Cd3Si13P12Cl10 [P-3] by r2SCAN+rVV10 => atomic volume 22.5 Å^3/atom
yttrium sesquioxide [R-3c, #167] by MACE-MPA-0+D3(BJ) (machine-learned potential) => atomic volume 14.7 Å^3/atom; vs measured: Y2O3 (Ia-3): volume = 14.90 Å³/atom (295 K, diffraction)
Cu2HgS2 [C2/m] by r2SCAN+rVV10 => atomic volume 19.8 Å^3/atom
calcium chromate(VI) [I41/amd, #141] by GGA-PBE => atomic volume 14.1 Å^3/atom; vs measured: volume = 13.89 Å³/atom (diffraction)
Rb2Hg3Se4 [C222] by r2SCAN+rVV10 => atomic volume 30.1 Å^3/atom
calcium dicarbide [I4/mmm, #139], at 15 GPa by GGA-PBEsol => atomic volume 13.0 Å^3/atom; vs measured: CaC2 (P-1) at ambient pressure: volume = 16.32 Å³/atom (diffraction)
zinc-blende GaAs [F-43m], -1% biaxial strain in the (001) plane by PET-MAD-S 1.6 (machine-learned potential) => atomic volume 22.6 Å^3/atom; vs measured: unstrained GaAs (F-43m): volume = 22.59 Å³/atom (diffraction)
beta-cristobalite SiO2 [I-42d], at 4 GPa by non-SCC DFTB (tight binding) => atomic volume 12.0 Å^3/atom; vs measured: SiO2 (P3121) at ambient pressure: volume = 12.56 Å³/atom (diffraction)
KNaTeO4 [Pmc21, #26] by r²SCAN => atomic volume 14.7 Å^3/atom
ZnCd3Te4 [P-43m, #215] by Stillinger-Weber (force field) => atomic volume 32.5 Å^3/atom
Ba3In2P4 [C2/c, #15] by r2SCAN+rVV10 => atomic volume 29.9 Å^3/atom
cobalt monotelluride [P63/mmc, #194] by r²SCAN => atomic volume 17.2 Å^3/atom
sphalerite-type cadmium(II) telluride, -1% uniaxial strain along [111] by GGA-PBEsol => atomic volume 34.1 Å^3/atom; vs measured: unstrained CdTe (F-43m): volume = 34.01 Å³/atom (diffraction)
LiV2Os [F-43m, #216] by r²SCAN => atomic volume 13.0 Å^3/atom
LuRu2Ge2 [I4/mmm] by r²SCAN => atomic volume 17.2 Å^3/atom
CaCd2I4Br2 [Pmmn, #59] by r2SCAN+rVV10 => atomic volume 35.1 Å^3/atom
NbS4 [P-1, #2] by HSEsol => atomic volume 25.0 Å^3/atom
NiAs-type zirconium monotelluride by r²SCAN => atomic volume 24.1 Å^3/atom; vs measured: volume = 22.75 Å³/atom (diffraction)
GeO2 [Pa-3] by MACE-MPA-0 (machine-learned potential) => atomic volume 9.0 Å^3/atom; vs measured: GeO2 (P42/mnm): volume = 9.26 Å³/atom (diffraction)
AlB2-type yttrium diboride by GGA-PBEsol => atomic volume 11.8 Å^3/atom; vs measured: volume = 11.98 Å³/atom (diffraction)
Ba2MnBi2 [Ibam, #72] by r²SCAN => atomic volume 38.6 Å^3/atom
YMgGe [P63/mmc, #194] by r2SCAN+D3(BJ)-ATM+SOC => atomic volume 21.2 Å^3/atom
CaMg3Ni2 [P6/mmm, #191] by GGA-PBEsol => atomic volume 19.1 Å^3/atom
zinc blende cadmium monosulfide by r²SCAN => atomic volume 25.3 Å^3/atom; vs measured: volume = 24.81 Å³/atom (diffraction)